Simulation summary

Ta6BCN [P312] by r2SCAN => shear modulus G 138 GPa, Young modulus 352 GPa
MoSi2(110)/ML GaSe contact by r2SCAN+rVV10 => ideal work of separation (unrelaxed) 0.563 J/m², monolayer–substrate separation 2.936 Å, work function Φ of the contact 4.177 eV, vacuum level shift on adding the 2D layer -0.239 eV
ZrCu2Zn3 [P6/mmm] by r2SCAN (remark: metallic, and in good metals electrons carry most of the heat) => Wiedemann–Franz electronic thermal conductivity at 300 K 29 W/(m K), bulk modulus divided by modulus of rigidity 1.83, longitudinal sound velocity v_L 5.37 km/s, transverse sound velocity 3.02 km/s, average acoustic velocity 3.36 km/s, Debye temperature 410 K, minimum phonon thermal conductivity 1.1 W/(m K)
AlTe [R-3m] by rVV10 => wavenumber of the lowest-lying optical phonon at the Brillouin zone centre (negative if imaginary) 49.36 cm⁻¹, orientation-averaged phonon thermal conductivity at 300 K 10.01 W/(m K), κ_L (⊥ c, 300 K) 14.17 W/(m K), κ_L along the c axis at 300 K 1.701 W/(m K), orientation-averaged phonon thermal conductivity at 300 K for isotopically pure material 10.81 W/(m K)
YNi2Al3 [P6/mmm] by r2SCAN => reflectivity (450 nm) 48 %, reflectivity (550 nm) 44 %, reflectivity (633 nm) 45 %, reflectivity (650 nm) 45 %
Fe2Co [C2/m] by r2SCAN => mean atoms-in-molecules (AIM) basin volume for Fe 11.4 Å3, mean atoms-in-molecules (AIM) basin volume for Co 11.7 Å3
CaPdLiZn [R3m] by PET-MAD-S 1.6 (machine-learned potential) (remark: without LO-TO splitting) => maximum zone-center phonon frequency (no LO-TO splitting) 357 cm⁻¹
α-Ge3N4(10-10) on top of cubic ZnTe(110) by r2SCAN+rVV10 => work of separation W_sep 1.01 J/m², minimum atom–atom distance between film and substrate 1.97 Å, interfacial dipole -0.716 eV
SrIrSb2 [Immm] by r2SCAN+rVV10 => resistivity × MFP, worst axis 46.8 ×10⁻¹⁶ Ω m²
ordered InTe0.5S2.5 [P1] by WC (remark: doubtful) => hole effective mass (harmonic mean over directions) 2.160 mₑ
ordered In0.5Al0.5P [I-42d] by GW (G0W0@r2SCAN) => calculated bandgap energy 2.57 eV [observed: In0.5Al0.5P (alloy, F-43m): smallest direct gap 2.69 eV (film, 5 K)]
skutterudite IrAs3, vacancy on the As sublattice (VAs) by r2SCAN with HSE06 band edges (remark: further charges may be stable) => E(1−/2−) - E_VBM 0.18 eV, E_CBM - E(1−/2−) 0.57 eV
CuIrSiS4 [Imma], holes by HSE06+SOC => peak relaxation-time-normalized power factor at 300 K 25 ×10¹⁰ W/(m K² s), peak relaxation-time-normalized power factor at 600 K 46 ×10¹⁰ W/(m K² s), peak relaxation-time-normalized power factor at 900 K 56 ×10¹⁰ W/(m K² s)
SnTe2 [I4/mcm], in the PbTe2 lattice by HSE06 => near-Fermi-level density of states (DOS, window half-width ≈ 0.2 eV) 0.043 states/eV per atom
CsKLiBiO3 [P21/m], (100) slab by r2SCAN => surface energy per unit area 0.16 J/m²
Fe3Ni2 [C2/m], (112) slab by PBEsol => surface energy per unit area 2.45 J/m²
DyPtGe2 [Immm] by r2SCAN (remark: metallic, and in good metals electrons carry most of the heat) => bulk modulus divided by modulus of rigidity 2.13, longitudinal sound velocity v_L 4.32 km/s, transverse sound velocity 2.32 km/s, average acoustic velocity 2.60 km/s, Debye temperature 289 K, minimum phonon thermal conductivity 0.70 W/(m K)
TaFeIrPt [Pmmm] by r2SCAN => mean atoms-in-molecules (AIM) basin volume for Ta 12.1 Å3, mean atoms-in-molecules (AIM) basin volume for Fe 10.7 Å3, mean atoms-in-molecules (AIM) basin volume for Ir 17.7 Å3, mean atoms-in-molecules (AIM) basin volume for Pt 17.8 Å3
Ca4Pd4Sn3 [C2/c] by r2SCAN => g(E_F) 0.37 per eV per atom
matlockite-type SrClF [P4/nmm], S atom occupying a F lattice site (SF) by HSE06 => E(3+/2+) - E_VBM 0.84 eV, E_CBM - E(3+/2+) 6.53 eV, E(2+/1+) - E_VBM 1.20 eV, E_CBM - E(2+/1+) 6.17 eV, E(1+/0) - E_VBM 2.74 eV, E_CBM - E(1+/0) 4.63 eV
Pd2RuTe6 [Pnnm] by r2SCAN+rVV10 => average Pd Bader charge -0.18 e, average Ru Bader charge -0.05 e, average Te Bader charge 0.07 e
AlPS4 [C2/m], free-standing 2D crystal, 1-layer by PET-OMat-S+D3(BJ) (machine-learned potential) => cleaving energy 0.31 J/m²
NbIrSi [Pnma] by HSE06 => calculated band-gap energy (incl. SOC) 0.00 eV
LaLu3Pd2 [P4/mmm], (103) slab by r2SCAN => vacuum work function 3.32 eV